Formula & Symmetry & System & Functional & Remark & Calculated electronic band gap [eV] & observed \\
\hline
orthorhombic IrAsS & Pca21, No. 29 & - & r²SCAN & - & 1.67 & - \\
wurtzite CdSe & P63mc & on the r2SCAN+rVV10 structure & PBE0 & - & 2.18 & band gap 1.7 eV (hexagonal) \\
orthorhombic Ba2UO4 & Pbam, No. 55 & - & HSE06 & - & 1.71 & - \\
orthorhombic LaMnO3 & Pnma, No. 62 & - & r²SCAN & - & 0.00 & band gap 1.3 eV (orthorhombic perovskite) \\
orthorhombic AlB2N3 & Imm2, No. 44 & +1% (010) biaxial strain & r²SCAN & - & 3.74 & - \\
monoclinic C12H10Cl2N2S2 & Cc, No. 9 & - & HSE06 & - & 3.38 & - \\
tetragonal ThGeTe & I4/mmm, No. 139 & - & HSE06 & - & 0.00 & - \\
tetragonal Rb2TlZn2F7 & I4/mmm, No. 139 & - & HSE06 & - & 5.46 & - \\
cubic SiN2 & Pa-3, No. 205 & - & optB86b-vdW & - & 5.36 & - \\
cubic Ho6YSe8 & Fm-3m, No. 225 & - & r2SCAN+rVV10 & 4f levels left out & 0.00 & - \\
orthorhombic Ba2AgInTe5 & Cmc21, No. 36 & - & r2SCAN+rVV10 & - & 0.55 & - \\
monoclinic AgCuSe2 & C2/m, No. 12 & - & HSE06 & - & 0.00 & - \\
KPr(CO3)2 & C2/c & - & HSE06 & 4f levels left out & 6.02 & - \\
Tl2HSBr & P21/m & -1% uniaxial strain along [100] & LDA & - & 1.55 & - \\
Tutton salt Rb2Mg(SO4)2·6H2O & - & - & HSE06 & - & 7.05 & - \\
tetragonal AmTe2O5Br & I4/mmm, No. 139 & - & HSE06 & - & 3.01 & - \\